DFT results

r2SCAN predicts that BaSiO3 (P-1) has a me* of 0.52 m_e. HSE06 predicts that K2S2 (potassium disulfide) (P63/mmc) has a computed band-gap energy of 2.74 eV. r2SCAN gives La2Cu3Ge5 (Ibam) a spectral width of the hyperbolic regime of 0.00 eV and a ⟨ε2^inter⟩ (800–2500 nm) of 40. EAM (force field) gives MgTi5 (P-6m2) a softest optical mode frequency at q = 0 (negative if unstable) of 53.84 1/cm. r2SCAN predicts that U2RhIn8 (P4/mmm) (remark: not the ground state) has a density of states N(E) averaged over approximately EF ± 0.4 eV of 0.475 states/eV per atom, a spin polarisation in the vicinity of the Fermi level of 14.10 % and a largest local magnetic moment (spin contribution) of 2.540 μ_B. Experiment gives U2RhIn8 (P4/mmm) an ordered moment of 1.7 μB (single crystal, for U, single-crystal neutron diffraction). r2SCAN+rVV10 gives Ba2SiTe2S2 (P21/m) (T/K = 600) a lattice contribution to the thermal conductivity parallel to a of 0.63 W/(m K), a κL,b of 0.96 W/(m K) and a κph ∥ c of 0.67 W/(m K). r2SCAN+U predicts that BaSrCu4V4O16 (I-42d) has an E_form of -2.13 eV atom⁻¹. r2SCAN predicts that Pd25Ge9 (P-3) (T/K = 300) (remark: metallic, and in good metals electrons carry most of the heat; the lattice part leaves out scattering by electrons, so may be too high) has a lattice contribution to the thermal conductivity parallel to a of 0.77 W/(m K), a κL,b of 0.77 W/(m K) and a κph ∥ c of 0.79 W/(m K). r2SCAN predicts that LaAgMo2O8 (silver lanthanum molybdate) (I-4) has a linear pressure coefficient of Eg of -46.8 meV/GPa, a computed hydrostatic deformation potential of the gap (dE_g/dlnV) of 3.80 eV, a computed dE_g^dir/d ln V of 3.90 eV and a bulk modulus (K) of 81.2 GPa. HSE06 predicts that Cu6Zn2N (Fm-3m) has a softest optical mode frequency at q = 0 (negative if unstable) of 94.24 1/cm. PET-OMat-S (machine-learned potential) predicts that GaBP2 (P-4m2) (+1.2% (110) biaxial strain) has an energy difference ΔE with respect to the unstrained lattice of 2.707 meV per atom and an average in-plane stress (tensile positive) of 2.284 GPa. PBEsol predicts that Zr4NiCu (P4/mmm) (remark: without LO-TO splitting) has a highest optical phonon frequency at Γ of 223 1/cm. r2SCAN predicts that MoSeTe (P63mc) has a me* of 0.55 m_e. r2SCAN gives SrTeO4 (C2/c) a Bader partial charge averaged over Sr sites of 1.68 e, a Bader partial charge averaged over Te sites of 3.33 e and a Bader partial charge averaged over O sites of -1.25 e. r2SCAN gives CuAg2 (P4/nmm) a Bader partial charge averaged over Cu sites of 0.05 e and a Bader partial charge averaged over Ag sites of -0.03 e. r2SCAN+rVV10 predicts that Cs2Rb2BeSb2 (R-3m) has an electric field gradient (EFG) Vzz at antimony nuclei of -3.12 ×10²¹ V/m², a (Vxx − Vyy)/Vzz at the Sb site of 0.00, a magnitude of e²qQ/h at the Sb site of 41.0 MHz and a position of the highest-frequency peak in the antimony NQR spectrum of 12.3 MHz. r2SCAN gives CdSc3(BO3)4 (R32) an E_form of -2.85 eV atom⁻¹. r2SCAN gives SrMg2FeH8 (P-3m1) (T/K = 300) a frequency at 50% cumulative lattice thermal conductivity for 100 nm grains of 102 1/cm and a frequency at 90% cumulative lattice thermal conductivity for 100 nm grains of 256 1/cm. r2SCAN+U predicts that Sr2CoFeO6 (I4/mmm) has an ε1 at 633 nm of 4.4 and a dielectric loss factor ε″ at 633 nm wavelength of 9.4. PBEsol+DMFT predicts that the Ni6BSn2 (111) surface (Fm-3m) (d_slab = 4.3 Å) has a maximum long-time d-shell magnetic moment in the paramagnetic phase of 0.092 μ_B, a maximum equal-time d-shell moment of 1.006 μ_B and a mass enhancement m*/m of 1.443. HSE06 predicts that TiPtAg (I4mm) has an elastic stiffness constant C13 of 112.2 GPa, an elastic stiffness constant C33 of 210.7 GPa, an elastic stiffness constant C44 of 82.19 GPa and a Poisson's ratio (Voigt–Reuss–Hill average) of 0.326. r2SCAN with HSE06 band edges predicts that an O self-interstitial in Sr6SnO8 (Fm-3m) has a N_unpaired (q = +1) of 1, a N_unpaired (q = 0) of 0.00, a N_unpaired (q = -1) of 1 and a N_unpaired (q = -2) of 0.00. r2SCAN gives Ba3GeO (Pm-3m) a volume per atom of 31.0 Å3/atom. r2SCAN+rVV10 predicts that C20H8CoN6S8 (P-1) has a shear modulus of 5.6 GPa, an E-modulus of 14.6 GPa, a Poisson's ratio (μ) of 0.31, a mass per unit volume of 1.86 g cm⁻³, a bulk modulus (K) of 11.6 GPa and an AU of 4.7.